Simulation summary

a-Hf$_{0.91}$Si$_{0.09}$O$_{2}$ | r2SCAN+rVV10 (remark: a learned potential made the glass) | vibrational specific heat (harmonic, T = 100 K) 0.119 J g⁻¹ K⁻¹ | vibrational specific heat (harmonic, T = 150 K) 0.177 J g⁻¹ K⁻¹ | vibrational specific heat (harmonic, T = 200 K) 0.222 J g⁻¹ K⁻¹ | vibrational specific heat (harmonic, T = 250 K) 0.257 J g⁻¹ K⁻¹ | vibrational specific heat (harmonic, T = 300 K) 0.282 J g⁻¹ K⁻¹ | vibrational specific heat (harmonic, T = 400 K) 0.316 J g⁻¹ K⁻¹
ordered AlSb$_{0.5}$As$_{0.5}$ [I$\bar{4}$2d], (101) surface, terminated by half a layer of Al, with As beneath | r2SCAN+rVV10 | surface energy 1.22 J/m^2
Ta$_{3}$CoS$_{6}$ [P6$_{3}$22] | r2SCAN | normalized volume derivative of the magnetic moment, (V/M)(dM/dV) 0.52 | K 86.6 GPa
Tm$_{5}$Sb$_{3}$ [P6$_{3}$/mcm] | r2SCAN+rVV10 | modulus of rigidity (G) 43.0 GPa | Young's modulus of elasticity 109 GPa | Poisson's ratio (μ) 0.27 | density ρ 9.79 g/cm³ | K 77.5 GPa | universal anisotropy index A^U 0.14
NbAlO$_{4}$ [Pnc2] | r2SCAN | wavenumber of the lowest-lying optical phonon at the Brillouin zone centre (negative if imaginary) 147.7 cm⁻¹ | direction-averaged lattice contribution to the thermal conductivity at 300 K 6.278 W/(m·K) | average lattice thermal conductivity of the isotopically pure crystal at 300 K 6.280 W/(m·K); vs measured: NbAlO4 (C2/m): thermal conductivity = 2 W/(m K) (polycrystal, 90.6% dense, 298 K, laser flash with DSC heat capacity)
CuCNSe [R3m] | LDA | cell volume per atom 18.4 Å³/atom
MoFrCl$_{6}$ [C2/c] | r2SCAN+U+rVV10 shifted to the HSE06 gap | calculated excess of the optical onset over the energy gap 0.24 eV | photon energy at which the direct absorption coefficient reaches 10 μm⁻¹ 2.24 eV | direct-transition absorption coefficient α(589 nm) 4.9 per μm | ideal solar cell efficiency η (thickness L = 0.5 μm, direct absorption) 22.2 %
BiAuSr$_{2}$ [Fm$\bar{3}$m] | r2SCAN+rVV10 | cell volume per atom 30.9 Å³/atom
Rb2PbCr2O8 [R-3m], electrons | r2SCAN+SOC | Seebeck coefficient S at T = 600 K and doping concentration 1e+18 cm⁻³ -672 μV/K | Seebeck coefficient S at T = 600 K and doping concentration 1e+19 cm⁻³ -474 μV/K | Seebeck coefficient S at T = 600 K and doping concentration 1e+20 cm⁻³ -276 μV/K | Seebeck coefficient S at T = 600 K and doping concentration 1e+21 cm⁻³ -94 μV/K
ZrBaN$_{2}$ [P4/nmm], zirconium self-interstitial | HSE06 (remark: further charges may be stable) | E(+3/+4) - E$_{VBM}$ 1.98 eV | E$_{CBM}$ - E(+3/+4) 0.08 eV | E(+2/+3) - E$_{VBM}$ 2.02 eV | E$_{CBM}$ - E(+2/+3) 0.05 eV | E(+1/+2) - E$_{VBM}$ 2.05 eV | E$_{CBM}$ - E(+1/+2) 0.02 eV
AgMgBa [I4/mmm] | PBEsol | elastic constant C$_{33}$ 28.32 GPa | elastic constant C$_{44}$ 14.27 GPa | direction-averaged Drude plasma frequency 3.780 eV | intraband plasma energy for polarisation parallel to the basal plane 4.297 eV | ħω_p,c 2.437 eV | (ρλ)_avg over directions 19.95 10⁻¹⁶ Ω m²
CoFe$_{3}$Y$_{2}$ [R$\bar{3}$m] | r2SCAN+SOC | orbital moment μ$_{L}$ of Co for spins parallel to the c axis 0.069 μ_B | orbital contribution to the Y magnetic moment with spins oriented along the a axis -0.006 μ_B | orbital contribution to the Co magnetic moment with spins oriented along the a axis 0.067 μ_B
Zr$_{3}$ScN$_{3}$ [Cm], spin-orbit: if heavy | isotropic Eliashberg theory in r2SCAN | superconducting critical temperature T$_{c}$ (isotropic Migdal–Eliashberg, r2SCAN, with any spin–orbit coupling correction) 0.1 K
HgAg$_{4}$F$_{12}$ [Immm] | r2SCAN | d$_{NN}$(Ag–F) 2.05 angstrom | d$_{NN}$(Hg–F) 2.32 angstrom
KSb2 [C2/m], holes | r2SCAN+SOC (remark: The undoped crystal's own electrons and holes change the coefficient by 10 μV/K or more up to 10¹⁹ per cm³ at 600 K and up to 10²⁰ at 900 K, and the second set's often at heavier doping and lower temperature too. Those values, of which some even have their sign reversed, hang on the gap, and on giving electrons and holes the same relaxation time. r2SCAN usually makes a gap too narrow. HSE06 gives these bands a gap of 0.64 eV) | highest power factor normalised by the relaxation time at 300 K 22 ×10¹⁰ W/(m K² s) | highest power factor normalised by the relaxation time at 600 K 38 ×10¹⁰ W/(m K² s) | highest power factor normalised by the relaxation time at 900 K 47 ×10¹⁰ W/(m K² s)
NiCo$_{3}$Ti$_{4}$ [R$\bar{3}$m] | r2SCAN (remark: metallic, and in good metals electrons carry most of the heat) | bulk-to-shear modulus ratio 2.12 | longitudinal acoustic velocity 6.26 km/s | transverse sound velocity 3.37 km/s | Debye velocity 3.76 km/s | Debye temperature 472 K | minimum lattice thermal conductivity κ$_{min}$ 1.3 W/(m·K)
CsRbMg2Bi2 [P4mm] | HSE06 | formation energy per atom -0.58 eV per atom
Ga$_{2}$Pt$_{4}$Ca$_{3}$ [C2/m] | r2SCAN | optical dielectric constant (real part, 633 nm) -5.1 | absorptive part ε$_{2}$ of the complex permittivity for 633 nm light 9.4
CuAu-I Ga$_{0.5}$Al$_{0.5}$As | r2SCANh | calculated energy band gap 1.96 eV
PaNi2H6 [P6/mmm] | r2SCAN | cell volume per atom 7.5 Å³/atom
amorphous Hf62La25Zr13 oxynitride with 31% N | r2SCAN+rVV10 (remark: a learned potential made the glass) | optical relative permittivity ε$_{opt}$ 5.25 | static dielectric constant κ 24.8
Ga$_{5}$Ho$_{3}$O$_{12}$ [Ia$\bar{3}$d] | r2SCAN | root-mean-square displacement of Ho along one axis at 0 K 0.030 angstrom | root-mean-square displacement of Ga along one axis at 0 K 0.035 angstrom | root-mean-square displacement of O along one axis at 0 K 0.052 angstrom
Co$_{2}$CaGeN [Cmcm] | r2SCAN+SOC | orbital moment μ$_{L}$ of Co for spins parallel to the c axis 0.053 μ_B | orbital contribution to the Co magnetic moment with spins oriented along the a axis 0.046 μ_B
In$_{3}$Cu$_{8}$Y [R3m] | r2SCAN | DOS(E$_{F}$) 0.19 per eV per atom